Electron affinity
- hydrogen: 0.75 eV
- sulfur: 2.08 eV
- chromium: 0.68 eV
- yttrium: 0.31 eV
- niobium: 0.92 eV
- molybdenum: 0.75 eV